First-principles data

Formula; Symmetry; Case; Method; Remark; Calculated band gap [eV]; measured
AgNiP; I4/mmm; -; WC; -; 0.00; -
Ba4B11O20F; Cmc21; on the r2SCAN structure; G0W0@PBE; -; 7.78; -
Hg2Cd4SeTe5; #156; -; HSE06; -; 0.72; -
hafnium tin selenide Hf2SnSe6; #12; strained +1.8% in shear between [010] and [100]; LDA; -; 0.23; -
InSiO3; #162; ε_[1-100] = -3%, uniaxial; TPSSh; -; 3.06; -
CoPt3Ni2V3; Imm2; -; PBEsol; -; 0.00; -
lead mercury plutonium bromide PbHgPuBr6; #149; -; HSE06; -; 0.75; -
HfNb3O6; R-3; -; PBEsol; -; 0.99; -
CsRbAuF6; Cm; -; HSE06; -; 2.62; -
(C2H10N2)Br2; #12; -; HSE06; -; 5.90; -
TiRuAl; Amm2; -; LDA+SOC; -; 0.00; -
Ta2W2Mo intermetallic; #166; (0001) surface plane, t_film = 13.7 Å; r2SCAN+SOC; -; 0.00; -
CV2; #164; uniaxial [11-20] strain of +2.4%, laterally clamped; HSE06; -; 0.00; unstrained VC0.5 (alloy, orthorhombic, Pbcn): band gap 0 eV (a metal, no gap)
cesium scandium selenide Cs3ScSe3; #12; -; HSE06; -; 3.20; -
Cs2Ce(BO3)2; R-3m; -; HSE06; -; 3.08; -
potassium molybdenum oxide K2Mo2O7; #2; -; HSE06; -; 5.06; -
Cs2KCo3Se6; C2/m; -2.4% biaxial strain in the (100) plane; r2SCAN; -; 0.92; -
YNbO4; P2/c; -; SCAN; -; 3.88; YNbO4 (C2/c): optical gap 4.4 eV (luminescence excitation spectrum)
InGa3As3Sb; #156; -; MS1; -; 0.00; -
vanadium oxide V2O3; #206; -; HSE06; -; 2.22; V2O3 (monoclinic, antiferromagnetic insulator, C2/c): band gap 0.75 eV (single crystal, optical conductivity)
cesium samarium selenide CsSmSe4; #125; -; HSE06; 4f levels left out; 1.31; -
beryllium cadmium selenide BeCdSe2; #26; -; HSE06; -; 2.50; -
Cs3La2DyS6; C2/m; -; HSE06; 4f levels left out; 3.22; -
Rb5Np2Cl12; P-1; -; r2SCAN+U; -; 0.00; -
rubidium thallium chloride RbTlCl4; #88; -; r2SCAN+rVV10; -; 2.85; -
TaSn2 intermetallic; #181; -; HSEsol+SOC; -; 0.00; -
HfTiHg; P4/nmm; on the lattice of HfTiAg; HSE06; -; 0.00; -
cubic perovskite KUO3; -; -; r2SCAN+U; -; 2.45; -
magnesium zinc indium sulfide Mg3ZnIn8S16; #115; -; HSE06; -; 2.72; -
Ca3Ga5Al6 intermetallic; #59; -; r2SCAN; -; 0.00; -
Sn2W8Se13S16; P-1; -; HSE06; -; 1.11; -
MgPb4SSe4; #87; P = 6 GPa; HSE06; -; 1.05; -